compound  space group  system  functional  remark  result  measured
YbClF  P4/nmm  electrons  r2SCAN with spin–orbit coupling  The undoped crystal's own electrons and holes change the coefficient by 10 μV/K or more up to 10¹⁹ per cm³ at 600 K and up to 10²⁰ at 900 K, and the second set's often at heavier doping and lower temperature too. Those values hang on the gap, and on giving electrons and holes the same relaxation time. r2SCAN usually makes a gap too narrow. HSE06 gives these bands a gap of 2.61 eV  peak relaxation-time-normalized power factor at 300 K 4.0 ×10¹⁰ W/(m K² s); peak relaxation-time-normalized power factor at 600 K 13 ×10¹⁰ W/(m K² s); peak relaxation-time-normalized power factor at 900 K 27 ×10¹⁰ W/(m K² s)  -
Sr₂OsGa  R3m  -  vdW-DF-cx  -  V/N 31.3 Å^3/atom  -
TlCdUCl6  P-31c  -  r2SCAN+U  -  μ_0M_s 0.12 T  -
Fr₃Rb₂AuSb₂  R-3m  -  r2SCAN+rVV10  -  average Bader charge of Fr 0.67 e; average Bader charge of Rb 0.70 e; average Bader charge of Au -0.80 e; average Bader charge of Sb -1.31 e  -
Tl₃Bi₂AsTe₆  C2/m  -  r2SCAN+rVV10  -  per-atom electron population of the occupied Te(5s) states 1.8; DOS-weighted average of E − E_VBM over occupied Te 5s states -10.91 eV; per-atom electron population of the occupied Te(5p) states 4.3; DOS-weighted average of E − E_VBM over occupied Te 5p states -2.37 eV  -
Mn₂GeBr₆  P-31m  ordered, space group P-31m, 33% unlike pairs  revM06  doubtful: it includes the strain energy of another functional's geometry  relative energy vs. the P-31m ordering with 67% heteroatomic pairs 2.040 meV atom⁻¹  -
SnSi₄O₉  C2  at 4.5 GPa  G0W0+BSE  -  binding energy of the lowest Q = 0 exciton 0.724 eV; first bright exciton energy E_X 4.680 eV; refractive index n at 589 nm with electron-hole interaction 1.910  -
Ag6AsCl12  R-3  -  r2SCAN+rVV10  -  average atomic basin volume of silver from Bader analysis 18.6 Å3; average atomic basin volume of arsenic from Bader analysis 13.6 Å3; average atomic basin volume of chlorine from Bader analysis 26.0 Å3  -
ZrTiP₂O  C2/m  -  r2SCAN+D3(BJ)  -  E_f -1.71 eV per atom  -
Sc₄Rh₂AgIn  R-3m  -  r2SCAN  -  V/N 18.7 Å^3/atom  -
IrSbP  P2₁/c  (001)-plane biaxial strain: -3%  r2SCAN  -  lattice parameter a 6.058 angstrom; b lattice parameter 6.006 angstrom; c 6.323 angstrom; density 10.69 g/cm3; average nearest-neighbor distance 2.378 angstrom; minimum first-shell distance around P 2.315 angstrom  -
scheelite-type PbWO₄  I4₁/a  using the r²SCAN-relaxed structure  PBE0  -  theoretical smallest valence-to-conduction band separation at the same k-point 5.27 eV  band gap = 4.7 eV (thermoluminescence and photocurrent)
Fe₂Cl₃F  C2/m  -  r2SCAN+U+rVV10  -  Neel temperature 13 K; T_MF 26 K; spin wave (SW) bandwidth W_SW 5.6 meV; fastest spin-wave speed 0.53 km/s  -
film of Au (111) on ZrO2-terminated BaZrO₃ (001)  -  -  r2SCAN+rVV10 with HSE06 band edges  -  n-type Schottky barrier height 2.44 eV  -
SrMgO4  C2  -  r2SCAN  without LO-TO splitting  highest Γ-point phonon frequency 875 1/cm  -
Ru3Al2Ge  Cmmm  (131) surface  r2SCAN  -  work function 4.72 eV  -
Rb₄Hg₃F₁₀  I4/mmm  -  r2SCAN shifted to the HSE06 gap  -  long-wavelength refractive index 1.58; optical dielectric constant 2.50; refractive index at 589 nm 1.60; static electronic birefringence 0.000; Δn at 589 nm 0.001; constringence 34  -
CdHgZn₂S₄  R3m  -  r2SCAN  -  lowest Γ-point phonon frequency excluding acoustic modes (imaginary reported as negative) 24.71 1/cm; in-plane (⊥ c) lattice thermal conductivity at 300 K 2.094 W m⁻¹ K⁻¹  -
Sc₅Sb₄Te  I4/m  -  r2SCAN+rVV10  -  reflectivity at 450 nm 42 %; reflectivity at 550 nm 42 %; reflectivity at 633 nm 41 %; reflectivity at 650 nm 41 %  -
RbSnICl₂  P2₁/m  -  r2SCAN+rVV10  -  V_zz(I) 37.9 ×10²¹ V/m²; quadrupole asymmetry parameter for iodine 0.17; unsigned quadrupole coupling constant (QCC) of I 631 MHz; highest ν_NQR(I) 188 MHz; V_zz(Cl) 12.5 ×10²¹ V/m²; quadrupole asymmetry parameter for chlorine 0.06  -
GaBi2  P6/mmm  -  r2SCAN+rVV10  -  Bi 6p-band center vs. E_F (occupied states) -3.00 eV  -
β-BeO  -  (001)-plane biaxial strain: +2.4%  PBEsol  -  V/N 7.4 Å^3/atom  unstrained BeO (P42/mnm): volume = 6.97 Å³/atom (diffraction)
Na₂LuF₆  P1  -  r2SCAN  -  theoretical energy band gap 0.80 eV  -
Zn₂PN₃  Cc  -  HSE06  -  theoretical smallest valence-to-conduction band separation at the same k-point 4.25 eV  -